{"compound": "Ga₃Nb₂Sc₄C₃", "space_group": "C2/c", "method": "r²SCAN", "energy above the convex hull [meV atom⁻¹]": 28, "cohesive energy (E_coh) [eV atom⁻¹]": 5.74, "total DOS at the Fermi energy [per eV per atom]": 0.37, "γ_bare [mJ/(mol K²)]": 10.6, "theoretical density [g/cm³]": 5.29}
{"compound": "NaCl-type sodium hydride (NaH)", "method": "GGA-PBEsol", "remark": "doubtful", "average linear CTE at 300 K [ppm/°C]": 34.90, "Grüneisen parameter at 300 K": 1.219, "constant-pressure heat capacity (Cp) at 300 K [J/(mol K)]": 35.66, "S(298.15 K) [J/(mol K)]": 38.12, "measured": "linear thermal expansion coefficient 64 10⁻⁶/K (295 K, quoted from Handbook of Physical Quantities), heat capacity 36.4 J/(mol K) (298.15 K, evaluated compilation), standard entropy 40 J/(mol K) (cubic, 298 K)"}
{"compound": "PtCa₂Ge₂Si", "space_group": "Fmmm", "method": "r²SCAN", "energy above the convex hull [meV atom⁻¹]": 8, "cohesive energy (E_coh) [eV atom⁻¹]": 4.53, "total DOS at the Fermi energy [per eV per atom]": 0.34, "γ_bare [mJ/(mol K²)]": 4.74, "theoretical density [g/cm³]": 5.74, "DFT+SOC formation energy [eV atom⁻¹]": -0.812}
{"compound": "CuLiO₂", "space_group": "C2/m", "method": "r2SCAN+U+rVV10, harmonic", "vibrational entropy at 298 K (r2SCAN+U) [J/(mol K)]": 68.0, "minimum phonon frequency over cell-doubling q-points calculated with r2SCAN+U (negative values indicate imaginary modes) [cm⁻¹]": 78, "upper limit over lower limit of the lowest-frequency gap in the r2SCAN+U phonon spectrum (set to 1 without a gap)": 1.02, "highest Γ-point phonon frequency without LO-TO splitting (r2SCAN+U) [cm⁻¹]": 670, "imaginary soft-mode frequency from r2SCAN with a Hubbard U correction (most negative value, 0 if none) [cm⁻¹]": 0, "softest zone-centre optic mode frequency (r²SCAN+U, negative when imaginary) [cm⁻¹]": 163}
{"compound": "MnRb₃Cl₅", "space_group": "I4/mcm", "method": "r2SCAN+U+rVV10", "molar heat capacity at constant volume at 50 K [J/(mol K)]": 119.7, "molar heat capacity at constant volume at 100 K [J/(mol K)]": 175.5, "molar heat capacity at constant volume at 200 K [J/(mol K)]": 207.0, "molar heat capacity at constant volume at 298 K [J/(mol K)]": 216.0, "molar heat capacity at constant volume at 600 K [J/(mol K)]": 222.3, "molar heat capacity at constant volume at 1000 K [J/(mol K)]": 224.1}
{"compound": "Sr2Bi2Se5", "space_group": "P-3m1", "method": "r2SCAN+rVV10", "molar heat capacity at constant volume at 50 K [J/(mol K)]": 108.0, "molar heat capacity at constant volume at 100 K [J/(mol K)]": 180.0, "molar heat capacity at constant volume at 200 K [J/(mol K)]": 211.5, "molar heat capacity at constant volume at 298 K [J/(mol K)]": 218.7, "molar heat capacity at constant volume at 600 K [J/(mol K)]": 223.2, "molar heat capacity at constant volume at 1000 K [J/(mol K)]": 224.1}
{"compound": "LuCdSn", "space_group": "I4/mmm", "method": "r²SCAN", "energy above the convex hull [meV atom⁻¹]": 1, "cohesive energy (E_coh) [eV atom⁻¹]": 3.36, "total DOS at the Fermi energy [per eV per atom]": 0.26, "γ_bare [mJ/(mol K²)]": 1.80, "theoretical density [g/cm³]": 9.28, "DFT+SOC formation energy [eV atom⁻¹]": -0.471}
{"compound": "NbZrBa₂O₆", "space_group": "P4/mmm", "method": "PBEsol+DMFT", "Sommerfeld coefficient [mJ/(mol K²)]": 11.28}
{"compound": "ZnMg₂S₃", "space_group": "Cmc2₁", "method": "r2SCAN+rVV10, quasi-harmonic to first order, at constant pressure, with the electrons' part, if any", "constant-pressure heat capacity Cp at 300 K computed with the r2SCAN functional [J/(mol K)]": 132.6}
{"compound": "Al₆Cu₃Ir", "space_group": "P3m1", "method": "r²SCAN", "energy above the convex hull [meV atom⁻¹]": 0.0, "cohesive energy (E_coh) [eV atom⁻¹]": 4.48, "total DOS at the Fermi energy [per eV per atom]": 0.16, "γ_bare [mJ/(mol K²)]": 3.7, "theoretical density [g/cm³]": 6.06, "DFT+SOC formation energy [eV atom⁻¹]": -0.440}
{"compound": "ScYCSe", "space_group": "P3̄m1", "method": "r²SCAN", "energy above the convex hull [meV atom⁻¹]": 41, "cohesive energy (E_coh) [eV atom⁻¹]": 5.93, "total DOS at the Fermi energy [per eV per atom]": 0.02, "γ_bare [mJ/(mol K²)]": 0.20, "theoretical density [g/cm³]": 5.09}
{"compound": "CePuP2", "space_group": "R-3m", "method": "r²SCAN", "energy above the convex hull [meV atom⁻¹]": 0.0, "cohesive energy (E_coh) [eV atom⁻¹]": 5.13, "total DOS at the Fermi energy [per eV per atom]": 1.44, "γ_bare [mJ/(mol K²)]": 13.60, "theoretical density [g/cm³]": 7.59, "DFT+SOC formation energy [eV atom⁻¹]": -1.638}
{"compound": "Al₂NiSi", "space_group": "P3̄m1", "method": "r²SCAN", "energy above the convex hull [meV atom⁻¹]": 92, "cohesive energy (E_coh) [eV atom⁻¹]": 4.44, "total DOS at the Fermi energy [per eV per atom]": 0.23, "γ_bare [mJ/(mol K²)]": 2.12, "theoretical density [g/cm³]": 3.87}
{"compound": "CoSc₃Hf₃Sb₂", "space_group": "P6̄2m", "method": "PBEsol+DMFT", "Sommerfeld coefficient [mJ/(mol K²)]": 34.632}
{"compound": "Nb2Pb", "space_group": "I4/mmm", "method": "PBEsol+DMFT", "Sommerfeld coefficient [mJ/(mol K²)]": 3.498}
{"compound": "BaRhSi3", "space_group": "Fmm2", "method": "PBEsol+DMFT", "Sommerfeld coefficient [mJ/(mol K²)]": 4.060}